rock-salt CsI | DFT (PBEsol) | directionally averaged linear coefficient of thermal expansion (CTE) at room temperature 40.31 ppm/°C | heat-capacity-weighted average of the mode Grüneisen parameters at room temperature 1.642 | C$_{p}$ at room temperature 52.60 J/(mol K) | 298.15 K entropy 126.20 J/(mol K); vs observed: CsI (Pm-3m): linear thermal expansion coefficient = 48 10⁻⁶/K (300 K), Grüneisen parameter = 1.94, heat capacity = 52.8 J/(mol K) (298 K), standard entropy = 126 J/(mol K) (298 K)
SrInGaTe4 (space group I222), element: Sr | PET-MAD, harmonic (on a structure that the potential relaxed and DFT didn't) | upper-to-lower edge frequency ratio of the lowest phonon band gap (machine-learning potential, 1 if no gap) 1.06 | zero-point energy from a machine-learned potential 19.3 meV atom⁻¹ | vibrational entropy at 298 K from a machine-learning potential 324.8 J/(mol K) | harmonic vibrational heat capacity at T = 298 K using a machine-learning force field (MLFF) 170.1 J/(mol K) | average vibrational frequency of Sr from a machine-learning potential 78 cm^-1 | rms displacement of Sr along one axis at 298 K from a machine-learned potential 0.146 Å
monoclinic NBrO$_{2}$F$_{6}$ (space group No. 12) | a learned potential, harmonic, on a structure that the potential relaxed and DFT didn't | upper-to-lower edge frequency ratio of the lowest phonon band gap (machine-learning potential, 1 if no gap) 1.05 | zero-point energy from a machine-learned potential 68.1 meV atom⁻¹ | vibrational entropy at 298 K from a machine-learning potential 281 J/(mol K)
Th2Pd2Sn (space group P4/mbm) | PBEsol, quasi-harmonic to first order, at constant pressure, with the electrons' part, if any | PBEsol specific heat at constant pressure at room temperature 126.5 J/(mol K)
rock-salt CaO (space group Fm-3m), at 4 GPa | DFT (LDA) | directionally averaged linear coefficient of thermal expansion (CTE) at room temperature 8.935 ppm/°C | heat-capacity-weighted average of the mode Grüneisen parameters at room temperature 1.475 | C$_{p}$ at room temperature 41.42 J/(mol K) | 298.15 K entropy 36.56 J/(mol K); vs observed: CaO (Fm-3m) at ambient pressure: heat capacity = 42.2 J/(mol K) (300 K), standard entropy = 39.75 J/(mol K); CaO (NaCl type, Fm-3m) at ambient pressure: linear thermal expansion coefficient = 12.9 10⁻⁶/K; CaO (lime, Fm-3m) at ambient pressure: Grüneisen parameter = 1.19 (298 K)
orthorhombic MnSO$_{4}$ (space group No. 63) | r2SCAN+U, quasi-harmonic to first order, at constant pressure | constant-pressure heat capacity C$_{p}$ at room temperature calculated with r2SCAN+U 100.2 J/(mol K); vs observed: heat capacity = 100.4 J/(mol K) (298 K)
cubic BaF2 (space group Fm-3m) | DFT (LDA) | directionally averaged linear coefficient of thermal expansion (CTE) at room temperature 14.92 ppm/°C | heat-capacity-weighted average of the mode Grüneisen parameters at room temperature 1.578 | C$_{p}$ at room temperature 70.53 J/(mol K) | 298.15 K entropy 91.08 J/(mol K); vs observed: Grüneisen parameter = 1.8, heat capacity = 71.21 J/(mol K) (fluorite, 298 K), standard entropy = 96.4 J/(mol K) (298 K)
rhombohedral ordered Cs$_{0.8}$K$_{0.2}$Br (space group No. 166) | r2SCAN+rVV10, harmonic | ω$_{upper}$/ω$_{lower}$ of the lowest phonon gap (r2SCAN, 1 if none) 1 | r2SCAN zero-point vibrational energy 12.6 meV atom⁻¹ | harmonic vibrational entropy at 298 K from r2SCAN 110.6 J/(mol K)
rock-salt ScS, under an applied pressure of 5 GPa | DFT (PBEsol) | directionally averaged linear coefficient of thermal expansion (CTE) at room temperature 9.826 ppm/°C | heat-capacity-weighted average of the mode Grüneisen parameters at room temperature 1.714 | C$_{p}$ at room temperature 45.26 J/(mol K) | 298.15 K entropy 49.62 J/(mol K)
SrMg2Sb2 (space group P-3m1) | DFT (PBEsol) | 298.15 K entropy 188.25 J/(mol K)
tetragonal AgAl (space group No. 141) | PET-OMAD-S (machine-learned potential) | 298.15 K entropy 72.56 J/(mol K)
MoP (space group I41md) | PBEsol with the coupling to phonons | Sommerfeld coefficient 5.05 mJ/(mol K²); vs observed: MoP (P-6m2): Sommerfeld coefficient = 2.38 mJ/(mol K²) (from the heat capacity, on a single crystal)
cubic IrRh$_{3}$Al$_{4}$ (space group No. 229) | DFT (PBEsol) | directionally averaged linear coefficient of thermal expansion (CTE) at room temperature 8.376 ppm/°C | heat-capacity-weighted average of the mode Grüneisen parameters at room temperature 1.974 | C$_{p}$ at room temperature 181.92 J/(mol K) | 298.15 K entropy 204.64 J/(mol K)
rock-salt CsH | DFT (PBEsol) (remark: doubtful) | directionally averaged linear coefficient of thermal expansion (CTE) at room temperature 36.16 ppm/°C | heat-capacity-weighted average of the mode Grüneisen parameters at room temperature 1.023 | C$_{p}$ at room temperature 41.40 J/(mol K) | 298.15 K entropy 72.18 J/(mol K); vs observed: heat capacity = 40.6 J/(mol K) (298 K)
cubic Rh$_{2}$Sb (space group No. 225) | PBEsol, quasi-harmonic to first order, at constant pressure, with the electrons' part, if any | PBEsol specific heat at constant pressure at room temperature 72.3 J/(mol K)
orthorhombic LiAlPoTe (space group No. 24) | PET-MAD, harmonic, at constant volume, on a structure that the potential relaxed and DFT didn't | harmonic vibrational heat capacity at T = 298 K using a machine-learning force field (MLFF) 91.2 J/(mol K)
rock-salt RbF | PET-OMAD-S (machine-learned potential) | directionally averaged linear coefficient of thermal expansion (CTE) at room temperature 37.08 ppm/°C | heat-capacity-weighted average of the mode Grüneisen parameters at room temperature 1.764 | C$_{p}$ at room temperature 50.90 J/(mol K) | 298.15 K entropy 81.08 J/(mol K); vs observed: linear thermal expansion coefficient = 27.5 10⁻⁶/K (295 K), Grüneisen parameter = 1.37 (NaCl structure, 298 K, thermal expansion data), heat capacity = 12.6 cal/(mol K) (298 K), standard entropy = 75 J/(mol K) (cubic, 298 K)
Ta2O5 (space group I-4) | r2SCAN, harmonic, at constant volume | isochoric heat capacity at 298 K from r2SCAN harmonic lattice dynamics 131.6 J/(mol K); vs observed: Ta2O5 (phase not stated): heat capacity = 133.2 J/(mol K)
inverse perovskite Ti$_{3}$InC | PET-OMAD-S (machine-learned potential) | wavenumber of the lowest-lying optical phonon at the Brillouin zone centre (negative if imaginary) 163.4 cm^-1 | directionally averaged linear coefficient of thermal expansion (CTE) at room temperature 7.502 ppm/°C | heat-capacity-weighted average of the mode Grüneisen parameters at room temperature 1.403 | C$_{p}$ at room temperature 105.90 J/(mol K) | 298.15 K entropy 121.60 J/(mol K)
rock-salt LaP, under an applied pressure of 2 GPa | DFT (PBEsol) | directionally averaged linear coefficient of thermal expansion (CTE) at room temperature 7.767 ppm/°C | heat-capacity-weighted average of the mode Grüneisen parameters at room temperature 1.329 | C$_{p}$ at room temperature 47.52 J/(mol K) | 298.15 K entropy 65.60 J/(mol K); vs observed: LaP (Fm-3m) at ambient pressure: heat capacity = 44.36 J/(mol K) (single crystal, 300 K, relaxation calorimetry)
cubic Er$_{2}$Pd$_{6}$B (space group No. 225) | PBEsol, quasi-harmonic to first order, at constant pressure, with the electrons' part, if any | PBEsol specific heat at constant pressure at room temperature 215.1 J/(mol K)
ScPd2Ga (space group Fm-3m) | PET-OMAD-S (machine-learned potential) | wavenumber of the lowest-lying optical phonon at the Brillouin zone centre (negative if imaginary) 94.49 cm^-1 | directionally averaged linear coefficient of thermal expansion (CTE) at room temperature 16.31 ppm/°C | heat-capacity-weighted average of the mode Grüneisen parameters at room temperature 2.579 | C$_{p}$ at room temperature 99.20 J/(mol K) | 298.15 K entropy 156.44 J/(mol K)
NaCl-type RbI | DFT (LDA) | directionally averaged linear coefficient of thermal expansion (CTE) at room temperature 30.95 ppm/°C | heat-capacity-weighted average of the mode Grüneisen parameters at room temperature 1.491 | C$_{p}$ at room temperature 51.50 J/(mol K) | 298.15 K entropy 112.96 J/(mol K); vs observed: linear thermal expansion coefficient = 42 10⁻⁶/K (NaCl type), Grüneisen parameter = 1.56 (NaCl structure, from thermal data), heat capacity = 53.18 J/(mol K) (298 K), standard entropy = 118.4 J/(mol K) (B1, 298.15 K)
MnC₃Se (space group P-3m1) | PET-OMat, harmonic (on a structure that the potential relaxed and DFT didn't) | upper-to-lower edge frequency ratio of the lowest phonon band gap (machine-learning potential, 1 if no gap) 1 | zero-point energy from a machine-learned potential 113.1 meV atom⁻¹ | vibrational entropy at 298 K from a machine-learning potential 96.0 J/(mol K) | harmonic vibrational heat capacity at T = 298 K using a machine-learning force field (MLFF) 73.0 J/(mol K)
beta-Li2TiO3 (space group C2/c) | PBEsol, harmonic | ω$_{upper}$/ω$_{lower}$ for the first phonon band gap (PBEsol, 1 if none) 1 | PBEsol zero-point energy 70.7 meV atom⁻¹ | harmonic lattice entropy at 298 K from PBEsol phonons 94.8 J/(mol K); vs observed: standard entropy = 21.93 cal/(mol K) (298 K)
TiCuAl (space group I4mm) | DFT (PBEsol) | wavenumber of the lowest-lying optical phonon at the Brillouin zone centre (negative if imaginary) 186.1 cm^-1 | directionally averaged linear coefficient of thermal expansion (CTE) at room temperature 11.43 ppm/°C | basal-plane linear expansion coefficient α$_{⊥}$ at room temperature 12.95 ppm/°C | linear thermal expansivity along c at room temperature 8.387 ppm/°C | heat-capacity-weighted average of the mode Grüneisen parameters at room temperature 1.669 | C$_{p}$ at room temperature 70.59 J/(mol K)
hexagonal Li$_{3}$P (space group No. 194) | DFT (PBEsol) | wavenumber of the lowest-lying optical phonon at the Brillouin zone centre (negative if imaginary) 132.0 cm^-1 | directionally averaged linear coefficient of thermal expansion (CTE) at room temperature 21.16 ppm/°C | basal-plane linear expansion coefficient α$_{⊥}$ at room temperature 23.56 ppm/°C | linear thermal expansivity along c at room temperature 16.37 ppm/°C | heat-capacity-weighted average of the mode Grüneisen parameters at room temperature 1.100 | C$_{p}$ at room temperature 84.08 J/(mol K)
PaZrTc2 (space group Fm-3m) | PBEsol, quasi-harmonic to first order, at constant pressure | PBEsol specific heat at constant pressure at room temperature 100.0 J/(mol K)
nevskite (BiSe) | r2SCAN+rVV10, harmonic | harmonic vibrational entropy at 298 K from r2SCAN 95.2 J/(mol K) | r2SCAN frequency of the softest cell-doubling mode (imaginary shown as negative) 10 cm^-1 | max. phonon frequency at q = 0 (r2SCAN, without NAC) 175 cm^-1 | mode-averaged phonon frequency ω$_{avg}$ from the r2SCAN meta-GGA 95 cm^-1 | r2SCAN zero-point vibrational energy 17.7 meV atom⁻¹ | ω$_{upper}$/ω$_{lower}$ of the lowest phonon gap (r2SCAN, 1 if none) 1; vs observed: standard entropy = 106 J/(mol K) (powder, 298 K, EMF of concentration cells), highest zone-centre phonon = 156 cm⁻¹ (single crystal, Raman at room temperature)
monoclinic Li$_{6}$NiCo$_{2}$O$_{6}$F$_{3}$ (space group No. 14) | harmonic phonons (r2SCAN+U, with PBEsol+U's Born charges) | phonon entropy at 298 K calculated with r²SCAN+U 263 J/(mol K) | r2SCAN+U top-to-bottom frequency ratio of the first phonon gap (1 if gapless) 1 | lowest phonon frequency ω$_{min}$ in r2SCAN+U (negative if imaginary, otherwise set to 0) 0 cm^-1 | r²SCAN+U mean phonon frequency ⟨ω⟩ 390 cm^-1 | maximum phonon frequency (r2SCAN+U) 699 cm^-1 | zero-point energy (r2SCAN+U) 72.6 meV atom⁻¹
HgSc2Se4 (space group Fd-3m) | a learned potential, quasi-harmonic to first order, at constant pressure, on a structure that the potential relaxed and DFT didn't | constant-pressure heat capacity at room temperature from a machine-learning potential 166.6 J/(mol K)
tetragonal TlCaF$_{3}$ (space group No. 129) | a learned potential, harmonic, on a structure that the potential relaxed and DFT didn't | upper-to-lower edge frequency ratio of the lowest phonon band gap (machine-learning potential, 1 if no gap) 1 | zero-point energy from a machine-learned potential 39.2 meV atom⁻¹ | vibrational entropy at 298 K from a machine-learning potential 151.5 J/(mol K)